Computed values

r2SCAN+D3(BJ) run on monoclinic BiSb5Te9 in No. 8, isolated sheet, 2 layers finished: energy of cleavage = 0.32 J/m²
r2SCAN run on cubic Cs2KCoF6 (cesium potassium cobalt fluoride) in No. 225 finished: magnetic moment per atom = 0.00 μB per atom
PBE run on WC-type MoC finished: calculated energy band gap = 0.00 eV [experiment: MoC (NaCl type, Fm-3m): band gap 0 eV (a metal, no gap)]
SevenNet-0 (machine-learned potential) run on tetragonal Ga2AlN2P in No. 119 finished: lowest optical phonon frequency at Γ (imaginary shown as negative) = 103.4 cm⁻¹
r2SCAN, from the Fermi surface run on hexagonal Ca2La3Ge3 (calcium lanthanum germanide) in No. 193 finished: direction-averaged plasma frequency = 1.23 eV
r2SCAN run on rock-salt GeS in Fm-3m, at 5 GPa finished: calculated energy band gap = 0.00 eV [experiment: GeS (phase not stated) at ambient pressure: band gap 1.65 eV (direct)]
PET-OMat-S (machine-learned potential) run on cubic Li in No. 229 finished: mean atomic volume = 20.2 Å³ per atom [experiment: volume 21.63 Å³/atom (293 K, diffraction)]
r2SCAN+rVV10 run on K3BiBr6 in R3 finished: enthalpy of formation = -1.52 eV per atom
HSE06 run on rhombohedral BeCO3 in No. 167 finished: magnetic moment per atom = 0.00 μB per atom
r2SCAN+rVV10 run on laurionite-type PbOHI finished: D_calc = 6.83 g/cm³, ΔE vs. competing phases = -46 meV per atom, cohesive energy per atom = 3.50 eV per atom [experiment: density 6.827 g/cm³ (iodolaurionite, single crystal, 288 K, specific gravity)]
r2SCAN run on monoclinic Sc2AlSi2 (scandium aluminum silicide) in No. 15 finished: magnetic moment per atom = 0.00 μB per atom
r2SCAN run on ilmenite-type PbCaO3 finished: D_calc = 6.78 g/cm³, ΔE vs. competing phases = -20 meV per atom, cohesive energy per atom = 4.65 eV per atom
r2SCAN+rVV10 run on WSe3Cl in P-1, (011) surface finished: surface ionization potential = 5.65 eV
PBEsol run on tetragonal intermetallic IrCu2 in No. 139 finished: mean atomic volume = 12.4 Å³ per atom
PET-OMat-S (machine-learned potential) run on W5Ti3 in R32 finished: compression modulus = 215 GPa
r2SCAN run on rhombohedral Rb2SrSe2O8 in No. 166 finished: mean atomic volume = 16.2 Å³ per atom
r2SCAN run on zircon ThGeO4 finished: magnetic moment per atom = 0.00 μB per atom
optB86b-vdW run on Cd(NH3)I2 in Cm finished: exfoliation energy per unit area = 40.1 meV/Å^2
r2SCAN+rVV10 run on hexagonal Tl3PO4 in No. 173 finished: orientation-averaged dn/dp = 81.64 10⁻³ per GPa, largest stress-optical coefficient = 32.76 per TPa, largest longitudinal-mode acousto-optic figure of merit = 255.3 10⁻¹⁵ s³/kg, largest Brillouin scattering figure of merit n⁷p²/ρv = 2100.3 10⁻⁹ m² s/kg
r2SCAN run on tetragonal intermetallic LiCoNiAl4 in No. 123 finished: magnetic moment per atom = 0.00 μB per atom
r2SCAN+U run on rhombohedral MnZrF6 (manganese zirconium fluoride) in No. 148 finished: enthalpy of formation = -3.64 eV per atom
PBEsol run on hexagonal Ta2VN3 (tantalum vanadium nitride) in No. 174 (remark: doubtful) finished: density of states within about 0.2 eV of the Fermi energy = 0.186 states/eV per atom
HSE06 run on orthorhombic RbCdHfF7 (rubidium cadmium hafnium fluoride) in No. 63 finished: calculated energy band gap = 7.44 eV
r2SCAN run on Ir, +3% biaxial strain in the (001) plane, other dimensions held finished: electrical resistivity at 300 K = 6.9 micro-ohm cm [experiment: unstrained Ir (Fm-3m): resistivity 5.3 μΩ cm (293 K)]